The electron affinity is 0.43 eV for aluminum, 0.56 eV for palladium, 3.40 eV for fluorine and 0.052 eV for strontium.